Computed values

DFT-r2SCAN predicts that LaBiO4 (lanthanum bismuth oxide) [C2/c, monoclinic] has a static permittivity of 17.3. r2SCAN and r2SCAN+rVV10 predicts that Ba3Si2As4 [C2/c, monoclinic] has a static permittivity of 18.1. DFT-PBEsol predicts that AlN [F-43m] has a static permittivity of 8.5. Experimentally, AlN (F-43m) has a static permittivity of 8.07 (film, from the ellipsometric dielectric function). DFT-r2SCAN gives ordered Cd0.25Zn0.75Te [Amm2, orthorhombic] a static permittivity of 10.7. r2SCAN and r2SCAN+rVV10 predicts that BiSbTeSe2 [R3m, rhombohedral] has a static permittivity of 76.5. In the lab, BiSbTeSe2 (alloy, R-3m) shows a static permittivity of 200 (in the basal plane, Drude-Lorentz fit of far-infrared reflectivity). r2SCAN and HSE06 predicts that PdTiF6 (palladium titanium fluoride) [R-3, rhombohedral] has a static permittivity of 7.2. DFT-r2SCAN predicts that SiN2 [Pa-3] (+1% uniaxial strain along [110]) has a static permittivity of 10.8. DFT-PBEsol predicts that CaCdMo2O8 [I-4] has a static permittivity of 13.7. r2SCAN+U+rVV10 and HSE06 gives MnMoTeO6 [P21212, orthorhombic] a static permittivity of 17.1. PBEsol+U predicts that rhodochrosite (MnCO3) [R-3c, rhombohedral] has a static permittivity of 9.5. Measurements on it find a static permittivity of 8.26 (powder, coaxial line at 900 MHz). r2SCAN and r2SCAN+rVV10 predicts that C9H17NO6 [P21, monoclinic] has a static permittivity of 4.2. DFT-PBEsol predicts that NaKSeO4 [I-4] has a static permittivity of 4.6. DFT-PBEsol gives KHg2InSe4 (potassium mercury indium selenide) [I222, orthorhombic] (applied [100]–[010] shear of +1.5%) a static permittivity of 11.0. DFT-r2SCAN gives Sr4SnPbO8 [C2/m] a static permittivity of 37.6. DFT-r2SCAN gives LiLuF4 [I41/a] a static permittivity of 7.6. r2SCAN and r2SCAN+rVV10 gives MgAs2Se4 [R-3m, rhombohedral] a static permittivity of 121.0. r2SCAN+D3(BJ) gives AlNbO4 [P2/c] a static permittivity of 21.6. Measurements on AlNbO4 (C2/m) find a static permittivity of 12 (ceramic, at microwave frequency). DFT (LDA) gives BeO2 (beryllium oxide) [Pa-3, cubic] a static permittivity of 13.0. DFT-r2SCAN predicts that GaVO4 (gallium vanadium oxide) [Cmcm, orthorhombic] has a static permittivity of 10.4. DFT-r2SCAN gives MgAl2TeO6 [C2/c, monoclinic] a static permittivity of 11.8. r2SCAN and r2SCAN+rVV10 gives BaP4Te2 [Pnma, orthorhombic] a static permittivity of 14.7. DFT-HSE06 gives Sr2Nb2O7 (strontium niobium oxide) [Cmc21, orthorhombic] a static permittivity of 54.7. In experiments on it, the static permittivity is 42 (at 100 kHz). r2SCAN+U and HSE06 predicts that RbV5S8 (rubidium vanadium sulfide) [Cm, monoclinic] has a static permittivity of 14.3. r2SCAN+D4 predicts that ordered BaSe0.25Te0.75 [Pmmm, orthorhombic] (biaxially strained by -2.4% in the (001) plane) has a static permittivity of 11.8. DFT-PBEsol predicts that α-Si3N4 (biaxially strained by +4.5% in the (11-20) plane) has a static permittivity of 8.7. When unstrained Si3N4 (α, P31c) is measured, the static permittivity is 7.68 (CVD, at 35 GHz, density 3.15 g/cm3). r2SCAN and HSE06 gives Cs2KMn(CN)6 [P21/c, monoclinic] a static permittivity of 5.3. DFT-PBEsol gives Sr2Bi2O2S3 [C2/m, monoclinic] a static permittivity of 38.1. r2SCAN and r2SCAN+rVV10 predicts that Ba4SbPO [I4mm, tetragonal] has a static permittivity of 32.2. DFT-PBEsol predicts that TlHF2 [R-3m, rhombohedral] ([0001] axis strained uniaxially by -1%) (remark: doubtful: two programs disagree under PBEsol) has a static permittivity of 14.3. r2SCAN+U and HSE06 predicts that MgCo2Mn2O8 [Imm2] has a static permittivity of 10.2. r2SCAN and r2SCAN+rVV10 gives BaAg2SnTeSe3 [P1, triclinic] a static permittivity of 14.7. DFT-r2SCAN predicts that barytocalcite BaCa(CO3)2 has a static permittivity of 8.4.